Crystal & Space group & Method & Remark & Result & experiment \\
\hline
C$_9$H$_{13}$FN$_6$O$_3$ & P$\bar{1}$, no. 2 & r2SCAN+rVV10 & - & computed least direct gap 3.30 eV & - \\
C$_{13}$H$_{22}$O$_2$ & Cc, no. 9 & HSE06 hybrid DFT & - & computed least direct gap 4.96 eV; computed band gap with spin-orbit coupling 4.96 eV & - \\
SrSb2F12 & P-1 & GW (G₀W₀@r2SCAN) & - & computed least direct gap 9.73 eV; quasiparticle weight at valence top 0.80; quasiparticle weight at conduction bottom 0.87; computed band gap with spin-orbit coupling 9.73 eV; computed least direct gap with spin-orbit coupling 9.73 eV & - \\
neodymium tungstate & C2/c, no. 15 & HSE06 hybrid DFT & 4f levels left out & computed least direct gap 5.36 eV; computed band gap with spin-orbit coupling 5.23 eV; computed least direct gap with spin-orbit coupling 5.31 eV & - \\
CoH$_{10}$P$_4$O$_{16}$ & P$\bar{1}$, no. 2 & HSE06 hybrid DFT & - & computed least direct gap 5.03 eV & - \\
TiO2-II & Pbcn & r2SCANh & - & computed least direct gap 3.98 eV; density 4.37 g/cm³; energy above competing phases 9 meV/atom & density = 4350 kg/m³ (α-PbO2 type, theoretical density from unit cell); TiO2 (anatase, I41/amd): smallest direct gap = 3.98 eV (experiment quoted from earlier work) \\
TlAc2US6 & R3 & HSE06 hybrid DFT & - & computed least direct gap 1.96 eV & - \\
C$_{18}$H$_{14}$N$_2$O$_4$Zn & C2/c, no. 15 & HSE06 hybrid DFT & - & computed least direct gap 4.70 eV; computed band gap with spin-orbit coupling 4.70 eV & - \\
C$_{14}$H$_{15}$N$_5$S$_2$ & P$\bar{1}$, no. 2 & HSE06 hybrid DFT & - & computed least direct gap 3.00 eV; computed band gap with spin-orbit coupling 2.95 eV & - \\
Rh$_2$Rb$_3$H$_9$ & P6$_3$/mmc, no. 194 & HSE06 hybrid DFT & - & computed least direct gap 3.59 eV; computed band gap with spin-orbit coupling 3.56 eV & - \\
OsRbCsF$_6$ & P312, no. 149 & HSE06 hybrid DFT & - & computed least direct gap 2.30 eV & - \\
UScSr$_2$S$_6$ & P2$_1$/c, no. 14 & HSE06 hybrid DFT & - & computed least direct gap 2.51 eV & - \\